First-principles data

formula  symmetry  method  atomic volume [Å3/atom]  measured
fergusonite YNbO4  C2/c  PBEsol  12.1  volume 12.36 Å³/atom (diffraction)
NdRhSn  P-62m  r2SCAN  22.2  -